Computed values

Formula	Space group	System	Theory	Remark	Magnetic moment [μB per atom]	experiment
CuTaO3	C2/m	-	r2SCAN0	-	0.0	-
Cs2RbMnCl6	I4/mmm	-	r2SCAN+U+rVV10	-	0.4	-
Cr5O2(PO4)2	P-1	-	r2SCAN+U	-	0.0	-
monoclinic Sc$_4$Co$_2$Ga$_5$	P2/m, monoclinic	-	r2SCAN	-	0.1	-
tetragonal EuRu$_2$As$_2$	I4/mmm, tetragonal	-	r2SCAN	-	1.4	saturation moment per atom = 1.352 μB (polycrystal, 2 K, SQUID magnetometry in 10 kOe)
monoclinic NaSrScMoO$_6$	Pc, monoclinic	-	r2SCAN	-	0.0	-
hexagonal Co$_3$Cu	P6$_3$/mmc, hexagonal	-	TPSS	-	1.3	-
orthorhombic Mn$_3$Al$_4$Ge$_2$	Fdd2, orthorhombic	-	r2SCAN	-	0.0	-
triclinic Hf$_2$Ti$_2$Te$_3$Se$_3$	P$\bar{1}$, triclinic	periodic 2/2 multilayer	PBEsol	-	0.1	-
tetragonal CePa$_4$O$_{10}$	I4/mmm, tetragonal	-	r2SCAN	-	0.0	-
orthorhombic ZrCo$_6$Ga$_5$	Cmmm, orthorhombic	-	r2SCAN	-	0.0	-
monoclinic CuFeBr$_2$I$_2$	C2, monoclinic	-	r2SCAN	-	0.0	-
monoclinic K$_3$CuCd$_2$F$_9$	C2/m, monoclinic	-	r2SCAN	-	0.0	-
MoSiN4	R3m	-	r2SCAN	-	0.0	-
cubic InCr$_2$Se$_4$	Fd$\bar{3}$m, cubic	-	r2SCAN	-	1.0	-
monoclinic LiFeO$_2$ (lithium iron(III) oxide)	P2/c, monoclinic	-	PBEsol	-	0.0	-
Dion–Jacobson layered perovskite rubidium calcium niobate	-	-	HSE06	-	0.0	-
hexagonal Y$_6$NiGa$_2$	P$\bar{6}$2m, hexagonal	-	r2SCAN	-	0.3	-
tetragonal Tl$_2$PtSiS$_4$	I4/mcm, tetragonal	-	r2SCAN+rVV10	-	0.0	-
monoclinic SrCuIn$_5$	P2$_1$/m, monoclinic	-	r2SCAN	-	0.0	-
rhombohedral Ag$_5$Zn$_4$Al	R$\bar{3}$m, rhombohedral	-	r2SCAN	-	0.0	-
monoclinic NaLi$_4$CuCo$_3$Si$_3$O$_{12}$	Pc, monoclinic	-	r2SCAN+U	-	0.0	-
tetragonal potassium dioxide	I4/mmm, tetragonal	-	optB88-vdW	-	0.3	-
monoclinic RbCrI$_3$	C2/m, monoclinic	(100) face, 6.8-Å-thick slab	HSE06	-	0.8	-
monoclinic Er$_2$C$_2$Te	C2/c, monoclinic	-	HSE06	4f moments left out	0.0	-
rhombohedral Fr$_2$RbVF$_6$	R$\bar{3}$m, rhombohedral	-	r2SCAN+U	-	0.2	-
ZrNi8Au3	R3m	-	r2SCAN	-	0.2	-
tetragonal YZrAs	P4/nmm, tetragonal	-	r2SCAN	-	0.2	-
triclinic KMnSe$_2$	P$\bar{1}$, triclinic	-	r2SCAN+rVV10	-	0.0	-
trigonal In$_2$IrO$_6$	P312, trigonal	-	r2SCAN	-	0.0	-
orthorhombic GeO$_2$ (germania)	Pnma, orthorhombic	-	r2SCAN	-	0.0	-
orthorhombic Ag$_4$Cd$_3$Sn	Pmma, orthorhombic	-	r2SCAN	-	0.0	-